DFT results

crystal, symmetry, case, theory, remark, result, experimental value
NbSI, F4̄3m, -, r2SCAN+rVV10, -, magnetization 0.076 T, -
SnSe (100) [Pnma] covered by Y₂SiO₅ (111̄) [C2/c], -, -, r2SCAN+rVV10 with HSE06 band edges, -, VBO (Y₂SiO₅ − SnSe) -3.28 eV; CBO (Y₂SiO₅ − SnSe) 2.29 eV, -
Cr₀.₂₅Sc₀.₇₅N, Fm3̄m, randomly substituted solid solution, HSE06 hybrid DFT, -, computed E_g 1.32 eV, -
half-Heusler SnNiTh, -, -, r2SCAN meta-GGA, -, Bader partial charge averaged over Th sites 1.63 e; Bader partial charge averaged over Ni sites -0.95 e; Bader partial charge averaged over Sn sites -0.68 e, -
Tl3Bi3NpS8, R-3m, -, r2SCAN+rVV10, -, formation enthalpy -0.76 eV per atom, -
V2Te3, C2/m, -, r2SCAN+rVV10, -, maximum atomic magnetic moment μ_max 2.31 μ_B; magnetization 0.38 T; abs((N_↑ − N_↓)/(N_↑ + N_↓)) at E_F 91 %; energetic preference for ferromagnetism over the lowest-lying alternative ordering 13 meV per magnetic atom, -
Ag2PdIrF8, P-1, -, r2SCAN meta-GGA, -, G 8.2 GPa; elastic modulus (E) 22.9 GPa; Poisson's ratio ν 0.39; mass per unit volume 6.26 g/cm3; B 29.5 GPa; universal anisotropy factor A_U 17, -
Mn₂MgGe₄O₁₂, C2, -, r2SCAN+U, -, m*_DOS (electrons) 1.6 m₀; N_c at 300 K 5e+19 cm⁻³; separation between the lowest conduction band and the next one of the same spin 0.38 eV; exchange splitting between the conduction band minima of the two spin channels 1.90 eV; effective mass of a hole (m*_h) 6.1 m₀; hole DOS mass m_dh 6.2 m₀, -
AlMg, Pmma, -, r2SCAN meta-GGA, -, spectral reflectance R(λ) at 450 nm 87 %; spectral reflectance R(λ) at 550 nm 86 %; spectral reflectance R(λ) at 633 nm 86 %; spectral reflectance R(λ) at 650 nm 85 %, -
Rh2Al2Bi, P-3m1, -, r2SCAN+rVV10, -, atomic volume 17.6 Å3/atom, -
RbMnC₂O₆, P1̄, -, r2SCAN+U, -, atomic volume 13.1 Å3/atom, -
Tb₂SeS, R3̄m, -, r2SCAN meta-GGA, -, G 42 GPa; elastic modulus (E) 110 GPa, -
corundum-type Ta₂Mg₄O₉, -, -, B3LYP, without LO-TO splitting, highest-frequency Γ mode without LO–TO splitting 816 1/cm, "highest zone-centre phonon = 823 cm⁻¹ (powder, 84 K, Raman scattering)"
Bi₃PtPd₄Ba₂, P4̄m2, -, r2SCAN+rVV10, -, formation enthalpy -0.59 eV per atom, -
Co₃Mo₂, R3̄m, -, r2SCAN meta-GGA, -, magnetic moment per atom 1.24 μ_B/atom, -
Sc₄GeSbSe₂, P2/m, -, r2SCAN meta-GGA, -, lightness (L*) 70; CIE a* 0.00; color parameter b* 4; C*_ab 4, -
YCo2GeB, I4mm, -, r2SCAN meta-GGA, -, main component V_zz of the EFG tensor at Y -3.77 ×10²¹ V/m²; (V_xx − V_yy)/V_zz at the Y site 0.00; main component V_zz of the EFG tensor at Co 1.63 ×10²¹ V/m²; (V_xx − V_yy)/V_zz at the Co site 0.17; Co quadrupolar coupling constant C_Q (absolute value) 16.6 MHz; highest zero-field quadrupole resonance frequency of the Co nuclei 3.54 MHz, -
BeLiN, P2₁/c, 600 K, r2SCAN meta-GGA, -, cubic anharmonicity of the forces at classical thermal amplitudes as a percentage of the harmonic term 21; percent 4-phonon contribution to τ⁻¹ of heat-carrying phonons 12; percentage of κ_lat carried by phonon coherences 11, -
CrNiCuO₄, Imma, -, r2SCAN+U, -, Cu–O nearest-neighbor distance 1.91 Å; Cr–O nearest-neighbor distance 1.93 Å; Ni–O nearest-neighbor distance 1.97 Å, -
Au₂RhSc, I4/mmm, -, r2SCAN meta-GGA, -, average interband ε₂ between 800 and 2500 nm 27, -
CuSbS₃, R3̄, -, r2SCAN+rVV10 shifted to the HSE06 gap, -, n_o(589 nm) 4.08; RI at 589 nm (along c) 3.47, -
Zn7V3O12(SO4)(OH)3, P63mc, -, r2SCAN meta-GGA, -, electron m* (∥ c) 3.5 m₀, -
Li₄Fe(P₃O₉)₂·4H₂O, P1̄, -, Boltzmann equation in r2SCAN+U, without scattering by spins, "κ_L,max/κ_L,min (r2SCAN+U, 300 K) 1.35; lattice thermal conductivity κ_l along the lowest-conductivity direction, calculated with r²SCAN+U at 300 K 1.45 W/m-K; Tr(κ_ph)/3 at 300 K from the phonon Boltzmann equation at the r2SCAN+U level 1.72 W/m-K", -
MgSn3Br2Cl6, C2/m, -, HSE06 hybrid DFT, -, computed E_g 2.80 eV, -
PrK₂SbS₄, Cm, -, r2SCAN+rVV10, -, atomic volume 27.1 Å3/atom, -
SnAg₂Mg, P4/mmm, -, HISS, -, D(E) averaged from about 0.2 eV below to about 0.2 eV above E_F 0.245 states/eV per atom, -
MnS₅F, C2, -, r2SCAN+rVV10, -, computed E_g 0.00 eV, -
Y₅Ge₂B₈, P4/mbm, -, r2SCAN meta-GGA, -, NN B–B separation 1.76 Å; NN Ge–Ge separation 2.45 Å; Y–B nearest-neighbor distance 2.64 Å, -
wurtzite ZnO, P63mc, "Mg on Zn's site, in the growth that favours it most", r2SCAN with HSE06 band edges, -, formation energy in the 0 charge state with the Fermi level at the valence band maximum 0.10 eV, -
Na2CuMnF8, C2/m, -, r2SCAN+U, -, bandgap pressure coefficient α_P 10.8 meV/GPa; computed band gap volume deformation potential -0.47 eV; computed slope of the minimum direct gap vs. ln(V/V_0) -0.47 eV; logarithmic derivative of the magnetic moment with respect to volume 0.12; B 43.2 GPa, -
Cd₃MgSe₄, P4̄3m, "neodymium-on-cadmium substitution, under the most favorable growth conditions for the defect", r2SCAN+rVV10 with HSE06 band edges, -, defect formation enthalpy with the Fermi energy at midgap 0.72 eV, -
Tl2BiPuS4, P2/m, -, r2SCAN+rVV10, -, main component V_zz of the EFG tensor at Bi 6.12 ×10²¹ V/m²; (V_xx − V_yy)/V_zz at the Bi site 0.61; Bi quadrupolar coupling constant C_Q (absolute value) 62.4 MHz; highest zero-field quadrupole resonance frequency of the Bi nuclei 10.1 MHz, -